(0 2 1)-oriented Ba1 Tl8 surface (I4/mmm) by r²SCAN+rVV10 -> surface formation energy 0.52 J m⁻²
SrMnN2 (I-42d), double counting: following, bands: r2scan, kelvin: 600 by r²SCAN+DMFT at 600 K, paramagnetic -> charge gap of the paramagnetic DMFT solution 0.0 eV, long-time local moment from DMFT 1.78 μB, instantaneous local moment (DFT+DMFT) 2.51 μB
CsSbPo2 (P21/c), Al on Sb's site by r²SCAN+rVV10 with HSE06 band edges -> charge-state transition level (2+/0) referenced to the VBM 0.21 eV, charge-state transition level (2+/0) under the CBM 0.54 eV
Br3 Cl1 Cs6 F2 (C2/m) by HSE06 -> theoretical minimum direct band gap 5.60 eV, theoretical band-gap energy (incl. SOC) 5.45 eV, theoretical lowest direct energy gap with spin–orbit effects 5.45 eV
Fe1 Mn3 Pt3 (P1) by PBEsol -> ΔH_f -0.14 eV per atom
botallackite (copper oxychloride) by r²SCAN+U+rVV10 -> antiferromagnetic ordering temperature 13 K, mean-field critical temperature 27 K, T_CW -3.9 K, magnon bandwidth W 22 meV, spin-wave velocity v_sw (maximum) 2.0 km/s, spin-wave velocity along the slowest direction 1.0 km/s; vs expt.: Néel temperature 7.2 K
FrRbK2OBr2 (I4mm) by r²SCAN+D3(BJ)-ATM -> static k value 6.9
Sc2MgZn5 (Amm2) by r2SCAN -> energy width ΔE of the hyperbolic window 0.00 eV, average imaginary part of the interband relative permittivity (800–2500 nm) 38
Bi3 Sr2 Zn2 (C2/m) by r²SCAN+rVV10 -> bare plasma frequency ω_pl 0.60 eV, rms Fermi velocity ⟨v_F²⟩^(1/2) 3.64 ×10⁵ m/s, interconnect figure of merit ρλ 521 ×10⁻¹⁶ Ω m², smallest principal plasma frequency 0.31 eV, largest principal plasma frequency 0.83 eV, best-axis ρλ 282 ×10⁻¹⁶ Ω m²
Co2FeSi (Fm-3m) by r2SCAN -> bulk modulus B 227 GPa
HfO2 glass, N in an interstitial position, site average at E_F = E_v, μ from the N2 molecule by r2SCAN (remark: the same calculation in HSE06 failed its lab check; a learned potential made the glass) -> formation energy of the +1 charge state 1.79 eV, formation energy of the 0 charge state 3.47 eV, formation energy of the -1 charge state 5.13 eV, formation energy of the -2 charge state 7.65 eV, formation energy of the -3 charge state 9.50 eV
F-43m CdTe(110) on C2/c ZrMo2O8(001) by r²SCAN+rVV10 -> work of interfacial separation 0.359 J m⁻², shortest interatomic distance across the interface 2.27 Å, interface dipole barrier -0.623 eV